DFT results

With r²SCAN+U, we obtain for V2O3 (vanadium oxide) (C2/c) a shear modulus μ of 98 GPa and a tensile modulus of 255 GPa. Experiment gives V2O3 (α-Al2O3 type (trigonal), R-3c) a shear modulus of 81.2 GPa (single crystal, 298 K, Hill average, ultrasonic pulse).

Calculations on Ca3In2NpN6 (calcium indium neptunium nitride) (C2/m) with r²SCAN shifted to the HSE06 gap yield a direct absorption onset at α = 1 μm⁻¹ of 2.80 eV, a computed onset–gap separation (E_onset − E_gap) of 0.07 eV, a direct absorption onset at α = 10 μm⁻¹ of 2.87 eV, an optical absorption coefficient for vertical transitions at a wavelength of 589 nm of 0.00 per μm and a maximum theoretical PV efficiency for a 0.5-micrometer-thick absorber (direct absorption only) of 6.9 %.

Calculations on Mg3Te2S (Cc) (-0.75% isotropic strain within the (001) plane) with PET-MAD-S 1.6 (machine-learned potential) yield a volume of 29.2 A^3/atom.

Calculations on rock-salt BaTe (Fm-3m) (-1.5% biaxial strain in the (110) plane) with rev-vdW-DF2 yield a lowest optical phonon frequency at Γ (imaginary shown as negative) of 94.36 1/cm.

With HSE06 hybrid DFT, we obtain for Li2NiSnO4 (lithium nickel tin oxide) (P2/m) a computed minimum direct band gap of 3.87 eV, a density of 5.45 g/cm3 and an energy above the lowest-energy combination of other phases of 17 meV atom⁻¹.

Calculations on Ta2Nb2V7Ge (tantalum niobium vanadium germanide) (R-3m) with r2SCAN meta-GGA yield a bulk modulus of 195 GPa.

With r²SCAN+rVV10 with HSE06 band edges, we obtain for the cubic Rb2PtCl6(100)/cubic RbCaF3(100) interface a hole barrier from Rb2PtCl6 into RbCaF3 of 1.84 eV and an electron barrier from RbCaF3 into Rb2PtCl6 of -3.86 eV.

With r2SCAN meta-GGA, we obtain for intermetallic Cr2RhPt (Pmm2) a volume of 14.0 A^3/atom.

With DFT (PBEsol), we obtain for intermetallic SrLiZn (P4/nmm) a lowest optical phonon frequency at Γ (imaginary shown as negative) of 65.33 1/cm.

With r2SCAN meta-GGA, we obtain for intermetallic SrMg2Ga (Cmcm) (remark: metallic, and in good metals electrons carry most of the heat) a bulk/shear modulus ratio of 1.37, a longitudinal sound velocity of 4.57 km s⁻¹, a transverse wave speed cT of 2.78 km s⁻¹, an average sound velocity of 3.07 km s⁻¹, a Debye temperature θD of 307 K and a minimum lattice thermal conductivity κ_min of 0.63 W/m-K.

Calculations on Cs2K2OsO4 (C2/m) with r²SCAN shifted to the HSE06 gap yield an index of refraction at 19° to the a-axis for a wavelength of 589 nm of 1.85, a refractive index at 589 nm for light polarized along b of 2.06 and a refractive index n for 589 nm light polarised at 32° to the c axis of 2.23.

With PET-MAD-S 1.6 (machine-learned potential), we obtain for Zr3RhIn3Ge2 (P-62m) a lowest optical phonon frequency at Γ (imaginary shown as negative) of 71.24 1/cm.

With DFT (PBEsol), we obtain for LiInS2 (R-3m) a volume of 18.3 A^3/atom. As measured, LiInS2 (Pna21) has a volume of 22.43 Å³/atom (diffraction).

With SevenNet-l3i5 (machine-learned potential), we obtain for CrV2MoN4 (P3m1) (P3m1 order with 9% unlike pairs) a volume of 9.1 A^3/atom.

With r2SCAN meta-GGA, we obtain for VRhIrGa (I-4m2) a total spin moment (SOC included) of 0.51 μB per formula unit.

Calculations on intermetallic CaRhIrGa2 (P4/nmm) with r2SCAN meta-GGA yield a g(EF) of 0.35 per eV per atom.